First-principles data

compound	space group	system	functional	remark	surface ionisation energy [eV]	observed
In7GaSe5S3	Pm	sheet, 2 layers	r2SCAN+rVV10	doubtful	5.90	-
SiO2 (silica)	P-1	(010)-oriented surface, terminated by O over Si, from the bulk band edges	DFT-r2SCAN	-	9.85	SiO2 (amorphous): surface ionisation energy 9.4 eV
(0001) IrScS3 surface	R-3	-	DFT-r2SCAN	-	6.27	-
(10-2) Ta2Ca4O9 surface	P21/c	terminated by CaO over Ca2O, from the bulk band edges	DFT-r2SCAN	-	5.24	-
(110) CdCu2SiTeS3 surface	Cm	terminated by a half layer of Cd over S, from the bulk band edges	DFT-HSE06	-	5.77	-
(001) Tutton salt Tl2Zn(SO4)2·6H2O surface	-	terminated by H (out of OH2) over a half layer of H, OH (out of OH2), 2 O, H, Tl, O, SH, O, O, H, ZnO2, H, O, O, SH, O, Tl, H, 2 O, OH2, 2 H, OH2 and 2 O, from the bulk band edges	DFT-r2SCAN	-	6.76	-
(100) Al2MgTe4 surface	I-4	-	DFT-r2SCAN	-	5.63	-
(311) Mo4AlS8 surface	F-43m	terminated by S over S, Al (out of AlMo) and 2 Mo, from the bulk band edges	DFT-r2SCAN	-	5.43	-
(110) luzonite-type In0.75Ga0.25As surface	P-43m	terminated by InGaAs2 over As, from the bulk band edges	DFT-HSE06	-	5.29	-
Hg3CrO6	P3121	(0001) surface, no spin	DFT-r2SCAN	-	6.90	-
(100) HP2-silicon disulfide surface	-	terminated by a half layer of Si over 0.5 S (out of 2 S), 1.5 S (out of 2 S), a half layer of Si and S, from the bulk band edges	DFT-HSE06	-	7.05	-
metavariscite (AlPO4·2H2O)	-	(10-1)-oriented surface, terminated by H (out of OH) over O (out of AlPO3H), H, O (out of OH), H (out of OH), O, AlPO2H (out of AlPO3H), OH, O (out of OH) and AlPO3H, from the bulk band edges	DFT-HSE06	-	8.40	-
(11-2) alpha-calcium pentafluoroaluminate surface	-	-	r2SCAN+rVV10	-	8.84	-
(001) Ge3P5 surface	C2/m	-	DFT-r2SCAN	-	5.54	-
(100) BiYO3 surface	Pnma	terminated by 2 O over O, from the bulk band edges	DFT-HSE06	-	6.29	-
(10-10) SnCoF6 surface	R-3	6.0 Å film	WC	-	6.81	-
(111) MoLiRb2Cl6 surface	Fm-3m	-	r2SCAN+U+rVV10	-	5.71	-
(0001) Zr2ScCsN4 surface	P63/mmc	-	r2SCAN+rVV10	-	1.23	-
(110) CoMgO2 surface	P4/mmm	-	r2SCAN+U+rVV10	-	4.56	-
(011) monoclinic cesium tin chloride surface	-	terminated by Cl over Sn, Cl and Sn, from the bulk band edges	DFT-HSE06	-	6.45	CsSnCl3 (Pm-3m): surface ionisation energy 6.44 eV (film, UPS aligned with DFT DOS)
Mg4CdTe5	R3m	(11-20) surface, 6.8 Å film	DFT-r2SCAN	-	5.84	-
SnO (tin monoxide)	P212121	(010)-oriented surface, 10.9 Å film	r2SCAN+D3(BJ)-ATM	-	5.16	SnO (P4/nmm): surface ionisation energy 4.65 eV (film, p-type, measured in air, photoelectron spectroscopy in air)
SmFe3(BO3)4	R32	(01-12) surface, ending in half a plane of O over FeB, half a plane of O and O, from the bulk band edges	r2SCAN+U	4f levels left out	6.79	-
(100) cubic perovskite HgCsF3 surface	-	terminated by a half layer of CsF over HgF2, from the bulk band edges	DFT-r2SCAN	-	5.43	-
(10-1) Ba2GeSe4 surface	P21/m	terminated by Ba over Se, from the bulk band edges	r2SCAN+rVV10	-	4.31	-
(010) beta-bismuth niobate surface	-	terminated by 2 O over Bi, from the bulk band edges	DFT-r2SCAN	-	5.90	-
(11-20) ordered Cd0.5Zn0.5Se0.5S0.5 surface	R3m	-	DFT-r2SCAN	-	5.83	-
ZnSe2O5 (zinc diselenite)	Pbcn	(001)-oriented surface, terminated by Se over O, from the bulk band edges	DFT-r2SCAN	-	6.09	-
(10-10) CdBaPF surface	P63mc	-	DFT-r2SCAN	-	3.72	-
BaMnB2O5	P21/c	(11-1) surface, ending in half a plane of Ba over O, from the bulk band edges	DFT-HSE06	-	4.22	-
(001) C3H12NNaO8P2 surface	P-1	terminated by H over O (out of HO), H (out of HO), HO and 2 H, from the bulk band edges	DFT-HSE06	-	6.21	-
(010) MgNa2Cl4 surface	Pbam	terminated by Cl over Mg, from the bulk band edges	DFT-r2SCAN	-	7.85	-